| formula | symmetry | case | method | remark | result | experimental value |
|---|---|---|---|---|---|---|
| rhombohedral In₂AlGa₂Sb₅ | R3m, #160 | - | HSE06 | - | computed band-gap energy 0.47 eV | - |
| tetragonal CuNaSe | P4/nmm, #129 | - | r2SCAN shifted to the HSE06 gap | - | computed excess of the optical onset over the energy gap 0.02 eV; direct absorption onset at α = 10 μm⁻¹ 2.81 eV; direct absorption coefficient at 589 nm 5.4 per μm; ideal solar conversion efficiency of a 0.5 micron thick PV cell without phonon-assisted absorption 31.4 % | - |
| tetragonal TiPtSr₂O₆ | I4/m, #87 | - | r²SCAN | - | density ρ 7.06 g cm⁻³ | - |
| Ta2VS6 | Cm | - | r2SCAN+rVV10 | - | C46 2.7 GPa | - |
| C4H14F6N2O6P2U2 | P21/c | - | r2SCAN+rVV10 | - | C44 14.1 GPa; C55 27.0 GPa; C66 24.7 GPa; C15 -16.3 GPa; C25 2.0 GPa; C35 -14.3 GPa | - |
| interface between WNi₄ and ZnO (10-10) | - | - | r²SCAN | - | interfacial energy per unit area (γ_int) 1.83 J m⁻² | - |
| Fe6GeSi | P4/mmm | - | r²SCAN | - | iron 3d density of states at the Fermi energy per eV per iron atom 0.36; germanium 4s density of states at the Fermi energy per eV per germanium atom 0.040; germanium 4p density of states at the Fermi energy per eV per germanium atom 0.31; silicon 3p density of states at the Fermi energy per eV per silicon atom 0.30 | - |
| tetragonal ZnLiPSe₄ | I-4, #82 | at 600 K | r2SCAN+rVV10 | - | median MFP of heat-carrying phonons 15 nm; median phonon group velocity (heat-carrying modes) 1.8 km s⁻¹; thermal-conductivity-weighted median phonon lifetime 8.0 ps | - |
| Fe5O(PO4)3 | P-1 | - | r2SCAN+U | - | energy above hull (E_hull) 56 meV/atom; density ρ 3.82 g cm⁻³ | - |
| cubic RuCoNbSc | F-43m, #216 | - | r²SCAN | - | CIELAB lightness 79; a* coordinate in CIELAB color space -2; b* value -2; CIELAB chroma C* 3 | - |
| rhombohedral Rh₃InSr₂O₈ | R3m, #160 | - | PBE0-1/3 | - | C44 5.13 GPa; VRH Poisson's ratio 0.408 | - |
| monoclinic CoTa₂P | P2₁/m, #11 | - | r2SCAN + spin-orbit coupling | - | magnetocrystalline anisotropy constant 0.30 MJ/m³; magnetocrystalline anisotropy energy 0.11 meV per magnetic atom; spin magnetization 0.09 T | - |
| Ag4AuGa4 | I4/mmm | - | r²SCAN | - | density of states at the Fermi level with spin-orbit coupling 0.31 per eV per atom | - |
| tetragonal GaMnMgO₄ | P4₁22, #91 | - | r2SCAN+U | - | compression modulus 168 GPa | - |
| alpha-Ge₃N₄(11-20) | - | half a plane of N termination above Ge, from the bulk band edges | r²SCAN | - | surface ionisation energy 7.64 eV | - |
| NaCl-type BaPo | - | - | r²SCAN | - | electronic part of the relative permittivity at the r²SCAN level 6.02 | - |
| Mg2Mo3O8 | P63mc | Mo on Mg's site, site 2b at 1/3 2/3 0.44 | r2SCAN with HSE06 band edges | further charges may be stable | charge-state transition level (3+/2+) referenced to the VBM 0.42 eV; charge-state transition level (3+/2+) under the CBM 2.56 eV; charge-state transition level (2+/+) referenced to the VBM 0.97 eV; charge-state transition level (2+/+) under the CBM 2.01 eV; charge-state transition level (+/0) referenced to the VBM 2.32 eV; charge-state transition level (+/0) under the CBM 0.66 eV | - |
| rhombohedral AlCuSrBa | R3m, #160 | - | r2SCAN+rVV10 | - | density of electronic states at ε_F 0.93 per eV per atom | - |
| triclinic Sn₂In₃Cd₆Cu₃S₁₄ | P1, #1 | - | HSE06 | - | computed band-gap energy 1.63 eV | - |
| YbH4P2 | I41/amd | - | r²SCAN | - | ΔH_f -0.40 eV per atom | - |
| L21 InAu₂Ho(110) | - | 4.9 Å film | r²SCAN | - | work function φ 3.57 eV | - |
| tetragonal Sc₈MgS₄ | I4/m, #87 | - | r²SCAN | - | R(450 nm) 41 %; R(550 nm) 45 %; R(633 nm) 44 %; R(650 nm) 44 % | - |
| rhombohedral SnBi₂Se₄ | R-3m, #166 | - | GW (G0W0 from r2SCAN) | - | computed band-gap energy 0.78 eV | - |
| RbUO3 | Pm-3m | - | r²SCAN | - | atomic volume 16.2 A^3/atom | volume = 16.15 Å³/atom (diffraction) |